According to optB86b-vdW, 3R-AgInO₂ (under uniaxial strain of -1.2% in the [1-100] direction) has an energy difference ΔE with respect to the unstrained lattice of 0.984 meV/atom and an axial stress under uniaxial loading (tensile positive) of -1.551 GPa.
At the HSE06 level, Ti replacing Si in a-Na₂₂.₂₂O₅₅.₅₆Si₂₂.₂₂ (mean across sites) (remark: this method failed its lab check; a learned potential made the glass; HSE06 spreads holes too much in silica; often metastable) shows an ε(-1/-2) − Ev of 5.59 eV and an Ec − ε(-1/-2) of -0.37 eV.
According to r²SCAN, Sr₃Pt₄Zn₄ in Immm, orthorhombic has a modulus of rigidity (G) of 25.6 GPa, a modulus of elasticity in tension of 69.4 GPa, a Poisson's ratio σ of 0.35, a mass density of 9.03 g/cm^3, a bulk modulus of 74.8 GPa and a universal anisotropy index A^U of 0.28.
According to PBEsol, Sr₂ZnSbAs in Cmc2₁, orthorhombic (remark: doubtful: the gap is so narrow that the bands may be crossed or inverted) has a calculated bandgap of 0.13 eV.
At the r²SCAN+rVV10 level, Ba₃Si₂P₄ in C2/c, monoclinic (300 K) shows a phonon thermal conductivity in the a direction inside one 100 nm grain of 1.0 W/(m K), an intragranular κ_lat along the b axis (grain size 100 nm) of 0.80 W/(m K) and a κL ∥ c (within one 100 nm grain) of 0.86 W/(m K).
According to r²SCAN, Ba₁₂RhAu₆ in R-3, rhombohedral has a Rh-site Vzz of -3.43 ×10²¹ V/m² and a rhodium electric field gradient (EFG) asymmetry parameter of 0.00.
According to r²SCAN, the NiRhP(100) surface in P4/nmm, tetragonal (NiRhP-terminated, with NiRhP beneath) has a surface energy γ of 1.88 J m-2.
According to HSE06, RaTe₃ in P-42₁m, tetragonal has a calculated minimum vertical gap between the valence and conduction bands of 1.60 eV.
According to r²SCAN+rVV10, SrPdSb₂ in Cmcm, orthorhombic (remark: metallic, and in good metals electrons carry most of the heat) has a B/G ratio of 3.09, a longitudinal sound velocity of 3.69 km s⁻¹, a shear sound velocity of 1.75 km s⁻¹, a Debye velocity of 1.97 km s⁻¹, a Debye temperature (ΘD) of 197 K and a minimum lattice thermal conductivity of 0.45 W/(m K).
According to HSE06, CsAuCl₄ in C2/c, monoclinic has a calculated bandgap of 3.03 eV.
At the PBEsol level, InGa₂N₂As in Imm2, orthorhombic shows an electronic density of states near the Fermi level (within about 0.4 eV) of 0.161 states/eV per atom.
According to r²SCAN+rVV10, Sr₂LaSb₂ in P-3m1, trigonal has a (ρλ)_max (worst transport axis) of 65.6 ×10⁻¹⁶ Ω m² and a spin polarization of the current of 5 %.
According to r²SCAN+rVV10, the 119Sn Mössbauer resonance in Sn₆Sb₂AsTe₃ in C2/m, monoclinic has an average isomer shift relative to CaSnO₃ or SnO₂ of 2.91 mm/s.
At the r²SCAN level, Pt₂NbAl in P4/mmm, tetragonal shows a magnitude of the Al quadrupole coupling constant of 0.257 MHz and a position of the highest-frequency peak in the aluminum NQR spectrum of 0.077 MHz.
According to N12, NaTiAlTaO6 in R3 has a magnetization M of 0.10 Bohr magnetons per atom.
At the r²SCAN level, the LaF₃(10-10) surface in P6₃/mmc, hexagonal (terminated by half a layer of F, with LaF₂ beneath) shows an outward displacement of the outermost F atoms relative to the slab centre of -0.06 Å.
According to r²SCAN, ScW₂Al₄ in I4/mmm, tetragonal has an Al-site Vzz of -3.30 ×10²¹ V/m², an aluminum electric field gradient (EFG) asymmetry parameter of 0.31, a magnitude of the Al quadrupole coupling constant of 11.7 MHz and a position of the highest-frequency peak in the aluminum NQR spectrum of 3.44 MHz.
According to r²SCAN, Pd₂Au₂In in C2/m, monoclinic has a L* (CIELAB colour) of 79, a color coordinate a* of 0.00, a yellowness (b*) of 7 and a chroma C* of 7.
According to r²SCAN with HSE06 band edges, a Si interstitial defect in polar orthorhombic HfO₂ in Pca2₁, orthorhombic has an E_ZPL (hole capture, initial charge 0) of 4.08 eV, a mean phonon energy Eph for capture of a hole by the 0 charge state of 52 meV, an emission peak energy for radiative hole capture in charge state 0 of 2.75 eV and a luminescence band width at room temperature for capture of a hole by the defect with charge 0 of 0.71 eV.
At the r²SCAN level, Sr₂SnS₃F₂ in Pnma, orthorhombic shows a static dielectric constant ε0 of 10.3.
At the r²SCAN level, Ba₂Au₆SnSb in C2/m, monoclinic shows an unscreened Drude ħω_p of 4.26 eV, a minimum principal-axis bare plasma energy ħω_p,min of 2.90 eV, a lowest plasmon energy of 9.43 eV, a LSPR quality factor −ε′/ε″ (λ = 633 nm) of 0.54, a total solar absorptance of an opaque surface of 36 % and a visible transmittance T_vis at a film thickness of 10 nm of 36 %.
According to HISS, La₅ScIn₂N₂ in I4/mmm, tetragonal has a volume of 25.5 Å3/atom.
According to HSE06, Lu2CrO6 in Pc has a calculated bandgap of 3.16 eV.
According to r²SCAN, Zr₃Ti₂Pt₃ in P6₃/mcm, hexagonal has a N(EF) with SOC of 0.71 per eV per atom and a cohesive energy including spin-orbit coupling of 6.16 eV atom⁻¹.
At the HSE06 level, IrIn₂ in Fddd, orthorhombic (under uniaxial strain of -0.75% in the [100] direction) shows an electronic density of states near the Fermi level (within about 0.4 eV) of 0.395 states/eV per atom, an energy difference ΔE with respect to the unstrained lattice of 0.532 meV/atom and an axial stress under uniaxial loading (tensile positive) of -1.070 GPa.
At the r²SCAN level, YAg2F6 in Immm shows an Ag-site Vzz of -13.3 ×10²¹ V/m², a silver electric field gradient (EFG) asymmetry parameter of 0.38, an Y-site Vzz of -3.83 ×10²¹ V/m² and an yttrium electric field gradient (EFG) asymmetry parameter of 0.74.
According to r²SCAN+rVV10, Ba2CrS4 in Pnma has a mean combined spin moment of each Cr atom and the polarization it induces of 2 μ_B.
At the r²SCAN+U level, Fe₂(SeO₄)₃ in R-3, rhombohedral shows an average phonon frequency of the Fe atoms of 239 cm-1, an average phonon frequency of the Se atoms of 341 cm-1 and an average phonon frequency of the O atoms of 446 cm-1.
At the r²SCAN level, PrH₃ in Pnnm, orthorhombic shows a modulus of rigidity (G) of 44 GPa and a modulus of elasticity in tension of 110 GPa.
At the PBEsol level, cubic Laves phase ZrNi₂ shows a bulk elastic modulus of 183 GPa.
According to r²SCAN, FeTa₃S₆ in P6₃22, hexagonal has a Fe-site Vzz of 13.3 ×10²¹ V/m², an iron electric field gradient (EFG) asymmetry parameter of 0.20, a S-site Vzz of 3.14 ×10²¹ V/m², a sulfur electric field gradient (EFG) asymmetry parameter of 0.49, a magnitude of the S quadrupole coupling constant of 5.27 MHz and a position of the highest-frequency peak in the sulfur NQR spectrum of 2.74 MHz.
According to HSE06, CoF₂ in P4₂/mnm, tetragonal has an electronic dielectric constant of 2.41, a refractive index of 1.55, a refractive index anisotropy (Δn) of 0.025, a normal-incidence reflectance below the band gap of 0.047 and a high-frequency polarizability α∞ of 2.67 Å³ per formula unit. Measurements on it find an electronic permittivity of 2.25 (rutile, single crystal, in the basal plane, 300 K, infrared reflectivity) and a refractive index of 1.524 (at 589 nm, middle principal value).